First-principles data

With r²SCAN+rVV10, we obtain for niobium pentoxide (#12) a K<sub>0</sub> of 102 GPa.

With r²SCAN, we obtain for Ge<sub>3</sub>SeS<sub>2</sub> (#36) an ε<sub>∞</sub> (r2SCAN) of 9.10.

With GGA-PBEsol, we obtain for Sr2TiSnO6 (Fm-3m) (-1% biaxial strain in the (001) plane) a ΔE vs. the undeformed cell of 3.150 meV atom⁻¹ and a mean in-plane stress σ<sub>∥</sub> (positive = tensile) of -3.813 GPa.

Calculations on a (111)-oriented surface of spinel Sn<sub>2</sub>GeN<sub>4</sub> with r²SCAN+rVV10 yield a surface energy per unit area of 2.15 J/m^2.

Calculations on TiGeSi<sub>2</sub>N<sub>4</sub>O<sub>2</sub> (#1) with HSEsol yield a computed electronic band gap of 4.01 eV.

With the RPA on formation and cohesion (on PBEsol's orbitals), we obtain for the lithium copper aluminum silicide Li<sub>2</sub>Cu<sub>4</sub>AlSi (#123) a formation energy in the random phase approximation of -0.20 eV/atom and a cohesive energy in the random-phase approximation of 3.12 eV/atom.

With PBE+D3(BJ), we obtain for a sheet of Sc2Sb2S3Te3 (Cm) (2 layers) a cleavage energy E<sub>cl</sub> of 0.38 J/m^2.

With r²SCAN+rVV10, we obtain for tin monoxide (#36) a computed electronic band gap of 1.59 eV. In the lab, SnO (P4/nmm) shows a band gap of 0.7 eV (indirect, approximate).

With GGA-PBEsol, we obtain for AuIn<sub>2</sub> intermetallic (#225) (+1.6% biaxial (001) strain at constant perpendicular cell length) a ρ(300 K) of 8.2 μΩ-cm. In the lab, unstrained AuIn2 (Fm-3m) shows a resistivity of 6.3 μΩ cm (273 K).

Calculations on rock-salt scandium antimonide (#225) with GGA-PBEsol yield a mean density of states in a window of roughly ±0.2 eV centred on E<sub>F</sub> of 0.185 states/eV per atom, a mean carrier speed at the Fermi energy of 6.842 10⁵ m/s, a directionally averaged bare plasma frequency of 3.050 eV and a bulk resistivity × MFP, directional mean of 37.30 10⁻¹⁶ Ω m².

With LAK, we obtain for the lithium aluminum phosphide Li<sub>6</sub>AlP<sub>3</sub> (#8) a ΔE<sub>f</sub> of -0.78 eV/atom.

With r²SCAN, we obtain for Ta<sub>2</sub>VSiC (#63) an atomic volume of 13.4 Å^3/atom.

With r²SCAN, we obtain for EuRe2 (P63/mmc) a maximum magnetic moment on an individual atom of 6.62 Bohr magnetons, a J<sub>s</sub> of 1.39 T, a magnitude of the spin polarisation P at the Fermi energy of 31 % and an energy change from FM to the most stable non-FM ordering of 8 meV per magnetic atom.

With vdW-DF3-opt2, we obtain for AlGeTe (R-3m) an atomic volume of 28.3 Å^3/atom.

Calculations on 1T-platinum ditelluride with r²SCAN yield a ρ(300 K) of 33.3 μΩ-cm.

Calculations on Tl<sub>2</sub>BeSiTe<sub>4</sub> (#121) with r²SCAN+rVV10 yield an atomic volume of 29.2 Å^3/atom.

Calculations on a neutral selenium-site vacancy (site 3 of 5) in lead tin selenide Pb<sub>5</sub>Sn<sub>3</sub>Se<sub>8</sub> (#10) (32 atoms/cell) with LAK (remark: doubtful) yield a total spin magnetic moment of the cell of 0.500 Bohr magnetons and a maximum local spin moment of 0.049 Bohr magnetons.

Calculations on Rb<sub>4</sub>BaAs<sub>2</sub>Se (#140) with r²SCAN+rVV10 (remark: or more) yield a m<sub>h</sub>* along the heaviest direction of 50 mₑ.

With optB86b-vdW, we obtain for PbAu2S2 (C2/c) an atomic volume of 24.3 Å^3/atom.

Calculations on the potassium tin nitride KSnN (#186) with r²SCANh yield a computed smallest direct band-gap energy E<sub>g</sub>,dir of 2.18 eV, a computed band gap with SOC of 2.10 eV, a density ρ of 4.69 g/cm^3 and an E<sub>hull</sub> (compound itself excluded from the hull) of 161 meV atom⁻¹.

Calculations on Rb<sub>2</sub>GeIBr<sub>3</sub> (#8) with r²SCAN yield a ΔE<sub>f</sub> of -1.34 eV/atom.

Calculations on AlBP<sub>2</sub> (#115) (biaxial ε<sub>∥</sub> = -0.75%, (110) plane) with TASK yield a computed electronic band gap of 1.10 eV.

Calculations on the lithium cadmium zinc phosphide Li<sub>2</sub>CdZnP<sub>2</sub> (#115) with HSE yield a computed smallest direct band-gap energy E<sub>g</sub>,dir of 1.88 eV.

With PET-OMat-S (machine-learned potential), we obtain for the hafnium zirconium titanium nitride Hf<sub>2</sub>ZrTi<sub>2</sub>N<sub>5</sub> (#8) a lowest optical phonon frequency at Γ (imaginary shown as negative) of 124.8 cm⁻¹.

Calculations on Tl<sub>2</sub>Mo<sub>6</sub>Te<sub>3</sub>S<sub>3</sub> (#189) (spin-restricted) with r²SCAN yield a shear modulus μ of 21 GPa and a Young's modulus E of 53 GPa.

Calculations on Ca<sub>2</sub>BeSiS (#166) with r²SCAN yield a density ρ of 2.41 g/cm^3, an E<sub>hull</sub> (compound itself excluded from the hull) of 24 meV atom⁻¹, an E<sub>coh</sub> of 4.33 eV/atom and a DOS at the Fermi level of 0.10 per eV per atom.

With rev-vdW-DF2, we obtain for the lithium thallium chloride LiTl<sub>3</sub>Cl<sub>6</sub> (#225) an atomic volume of 26.4 Å^3/atom.

Calculations on praseodymium oxytelluride (#139) with GGA-PBE yield an atomic volume of 22.2 Å^3/atom. As measured, it has a volume of 21.16 Å³/atom (diffraction).

With r²SCAN+U, we obtain for the chromium titanium oxide CrTi<sub>2</sub>O<sub>5</sub> (#51) a ΔE<sub>f</sub> of -2.88 eV/atom.

Calculations on the sodium copper selenide NaCu<sub>6</sub>Se<sub>2</sub> (#123) with r²SCAN+rVV10 yield a ΔE<sub>f</sub> of -0.26 eV/atom.

With GGA-PBE, we obtain for Al<sub>3</sub>InP<sub>2</sub>As<sub>2</sub> (#42) a computed electronic band gap of 1.32 eV.

Calculations on Er<sub>2</sub>NiSn<sub>6</sub> intermetallic (#65) with r²SCAN yield an atomic volume of 23.8 Å^3/atom.